## Al4In3Ga (space group P4/mmm)
DFT-r2SCAN results
cell volume per atom: 20.1 Å^3/atom

## ScAuSnS4 (space group Imma)
DFT-r2SCAN results
cell volume per atom: 22.0 Å^3/atom

## Rh2PdSn4 (space group C2/m)
DFT-r2SCAN results
cell volume per atom: 20.4 Å^3/atom

## LiScRhSb (space group F-43m)
BLYP results
cell volume per atom: 17.6 Å^3/atom

## aluminum diboride (space group P6/mmm), +2% axial strain in the [1-100] direction
r2SCAN+D3(BJ)-ATM results
cell volume per atom: 8.5 Å^3/atom

## CaSmHf8C3N7 (space group P2/m)
DFT-r2SCAN results
cell volume per atom: 12.5 Å^3/atom

## In4GeS3 (space group I4/mmm), 1 GPa
MACE-MPA-0 (machine-learned potential) results
cell volume per atom: 22.3 Å^3/atom

## Ni(BrO3)2 (space group Pa-3)
r2SCAN+U results
cell volume per atom: 14.8 Å^3/atom

## gamma-diantimony trioxide
DFT-r2SCAN results
cell volume per atom: 17.3 Å^3/atom
experiment: Sb2O3 (Fd-3m): volume 17.34 Å³/atom (diffraction)

## Pd5Au4Zn (space group P4/mmm)
DFT-r2SCAN results
cell volume per atom: 15.7 Å^3/atom

## high-temperature cubic rubidium perchlorate
DFT-r2SCAN results
cell volume per atom: 18.4 Å^3/atom
experiment: volume 18.65 Å³/atom (diffraction)

## GeTeSe4 (space group P21/c)
r2SCAN+rVV10 results
cell volume per atom: 27.9 Å^3/atom